Computed values

Within r2SCAN, Zr2Fe3Co (R-3m) is found to have a main component V_zz of the EFG tensor at Zr of -1.02 ×10²¹ V/m², a zirconium electric field gradient (EFG) asymmetry parameter of 0.00, a Zr NQCC (absolute value) of 4.36 MHz, a highest nuclear quadrupole resonance frequency of zirconium of 1.31 MHz, a main component V_zz of the EFG tensor at Fe of -3.91 ×10²¹ V/m² and an iron electric field gradient (EFG) asymmetry parameter of 0.12.
Within r2SCAN+rVV10, La4Sb2PN2 (C2/m) is found to have a shear modulus of 23.1 GPa, a tensile modulus of 58.5 GPa, a Poisson's coefficient ν of 0.26, a theoretical density of 5.40 g cm⁻³, a bulk modulus B of 38.1 GPa and an elastic anisotropy index Aᵁ of 1.4.
indium monoselenide (0001) (P63/mmc) grown on KAgO (110) was studied in r2SCAN+rVV10, where its work of separation equals 0.28 J/m2, its shortest interfacial contact distance equals 3.13 angstrom and its interface dipole equals 0.73 eV.
Within r2SCAN + spin-orbit coupling, K2PdS2 (Immm) (remark: The undoped crystal's own electrons and holes change the coefficient by 10 μV/K or more up to 10¹⁸ per cm³ at 900 K, and the second set's often at heavier doping and lower temperature too. Those values hang on the gap, and on giving electrons and holes the same relaxation time. r2SCAN usually makes a gap too narrow. HSE06 gives these bands a gap of 2.24 eV) is found to have an intrinsic thermopower at 900 K with a scattering rate proportional to the density of states of -630 uV/K.
VCr3SeS5 (P1) was studied in evGW0@r2SCAN (remark: not the ground state), where its computed energy gap equals 1.09 eV.
The (100) surface of TlSbO4 (Cmmm) (6.9 Å film) was studied in PBEsol, where its E_surf equals 1.44 J/m2.
Within PBEsol, ZrTl2 (I41/amd) is found to have an atomic volume of 22.9 Å^3/atom.
Within r2SCAN + spin-orbit coupling, holes in BaCu2SnS4 (P3121) (remark: The undoped crystal's own electrons and holes change the coefficient by 10 μV/K or more up to 10¹⁹ per cm³ at 900 K, and the second set's often at heavier doping and lower temperature too. Those values, of which some even have their sign reversed, hang on the gap, and on giving electrons and holes the same relaxation time. r2SCAN usually makes a gap too narrow. HSE06 gives these bands a gap of 1.60 eV) is found to have a thermopower S with 1e+18 carriers/cm³ at 300 K of 516 uV/K, a thermopower S with 1e+19 carriers/cm³ at 300 K of 323 uV/K, a thermopower S with 1e+20 carriers/cm³ at 300 K of 152 uV/K and a thermopower S with 1e+21 carriers/cm³ at 300 K of 59 uV/K.
Pd4Cu5Al (P-1) was studied in r2SCAN, where its Pd 4d electron count per atom (filled states) equals 9.4, its occupied Pd 4d band centre relative to E_F equals -3.14 eV, its Cu 3d electron count per atom (filled states) equals 9.8, its occupied Cu 3d band centre relative to E_F equals -2.53 eV, its Al 3p electron count per atom (filled states) equals 2.3 and its occupied Al 3p band centre relative to E_F equals -4.13 eV.
a bismuth oxychloride/WSTe van der Waals heterostructure was studied in r2SCAN+rVV10 with HSE06 band edges (remark: unreliable, as it has next to no gap; this method failed a lab check: barrier for holes), where its valence band discontinuity ΔE_v (positive if higher in WSTe) equals 3.46 eV.
Pnnm CaBr2(010) on Fm-3m K2S(111) was studied in r2SCAN+rVV10, where its work of separation equals 0.133 J/m2, its shortest interfacial contact distance equals 3.27 angstrom and its interface dipole equals 0.356 eV.
Zr3FeRu2 (P4/mmm) was studied in r2SCAN, where its average partial charge on zirconium by Bader partitioning equals 1.45 e, its average partial charge on iron by Bader partitioning equals -1.22 e and its average partial charge on ruthenium by Bader partitioning equals -1.57 e.
In2(CN2)3 (R-3c) was studied in HSE06, where its computed energy gap equals 3.37 eV.
V_Ga⁰ in GaAl3PSb3 (R3m) (32 atoms per supercell) was studied in r2SCAN, where its D(E) averaged from about 0.4 eV below to about 0.4 eV above E_F equals 0.271 states/eV per atom.
Sr2Rh12Bi7 (P-6) was studied in r2SCAN, for the best-conducting or the mean polarisation (remark: above a zero of ε1 at 0.74 eV that is too damped to count), where its first plasmon energy E_p (best-conducting or mean polarisation) equals 13.99 eV.
3C-AlN (+0.75% [111] uniaxial strain) was studied in MEAM (force field), where its atomic volume equals 10.4 Å^3/atom. As measured, unstrained AlN (P63mc) has a volume of 10.43 Å³/atom (diffraction).
SbS2 (C2/m) was studied in HSE06 + spin-orbit coupling, where its undoped Seebeck coefficient along the best-conducting direction at 900 K equals -502 uV/K, its intrinsic S at T = 900 K along the principal axis with the second-largest σ equals -66 uV/K and its thermoelectric power of the undoped crystal along its least conducting principal axis at 900 K equals -50 uV/K.
InAl3N4 (Cm) was studied in r2SCAN, where its axial strain ε_a (%) at a volume strain of 1% equals 0.34, its percent change in lattice parameter b per 1% change in volume equals 0.34 and its Δc/c (%) per 1% ΔV/V equals 0.33.
Fe5Sb(PO4)6 (P1) was studied in r2SCAN+U shifted to the HSE06 gap, where its computed excess of the optical onset over the energy gap equals 0.52 eV, its direct absorption onset at α = 10 μm⁻¹ equals 3.82 eV, its optical absorption coefficient for vertical transitions at a wavelength of 589 nm equals 0.00 per μm and its ideal solar cell efficiency for a 0.5 μm thick absorber with direct absorption only equals 2.4 %.
Within r2SCAN, Ca3PuO6 (R-3) is found to have a N_V (300 K) of 6e+20 cm^-3, an energy separation to the next valence band of the same spin of 0.00 eV and a ΔE to VB top of opposite spin of 1.26 eV.
Within B3LYP, NaH3Se2O6 (P21/c) is found to have a computed direct band gap of 6.30 eV. As measured, it has an optical gap of 4.95 eV (α, single crystal, 293 K, optical absorption edge).
V6MoRh (Cmmm) was studied in r2SCAN, where its shear modulus equals 69.2 GPa, its tensile modulus equals 188 GPa, its Poisson's coefficient ν equals 0.36, its theoretical density equals 7.77 g cm⁻³, its bulk modulus B equals 223 GPa and its elastic anisotropy index Aᵁ equals 1.1.
HfNbTi2N2 (Pm) was studied in PBEsol, where its K_0 equals 218 GPa.
K4HfTi3Te8 (R-3m) was studied in r2SCAN, where its ΔE_f equals -1.07 eV per atom.
K2Ca2(SO4)3 (P213) was studied in r2SCAN, where its electron band mass equals 0.59 m₀.
Within r2SCAN and r2SCAN+rVV10, CdIn4P4Se (R3m) (remark: signs depend on the cell's orientation) is found to have a purely electronic Pockels coefficient r33 of -4.29 pm/V, a purely electronic Pockels coefficient r22 of 3.04 pm/V, a purely electronic Pockels coefficient r51 of 2.24 pm/V and a purely electronic Pockels coefficient r13 of 2.24 pm/V.
CsGdTe4 (P4/nbm) was studied in HSE06, where its computed direct band gap equals 0.90 eV and its computed band gap in the presence of spin-orbit coupling equals 0.73 eV.
Sr2CoO4 (I4/mmm) was studied in r2SCAN+U, where its real part of the relative permittivity at 633 nm equals 7.2 and its imaginary dielectric function ε_2(633 nm) equals 5.0.
HgFePuO6 (P-31c) was studied in HSE06, where its largest absolute integrated magnetization in any Fe atomic sphere equals 3.99 μ_B and its largest absolute integrated magnetization in any Pu atomic sphere equals 1.37 μ_B.
Within r2SCAN + spin-orbit coupling, hole carriers in ZnC4O4·2H2O (C2/c) (remark: The holes are so heavy that they may hop rather than move in bands, which the calculation assumes) is found to have a thermopower S with 1e+18 carriers/cm³ at 300 K of 752 uV/K, a thermopower S with 1e+19 carriers/cm³ at 300 K of 553 uV/K, a thermopower S with 1e+20 carriers/cm³ at 300 K of 356 uV/K and a thermopower S with 1e+21 carriers/cm³ at 300 K of 160 uV/K.
Within HSE06, C10H26O6P2Sn (P-1) is found to have a computed energy gap of 6.87 eV.
Within r2SCAN+rVV10, a (001)-oriented surface of ZrTiO4 (I41/a) is found to have a surface ionization energy of 7.73 eV.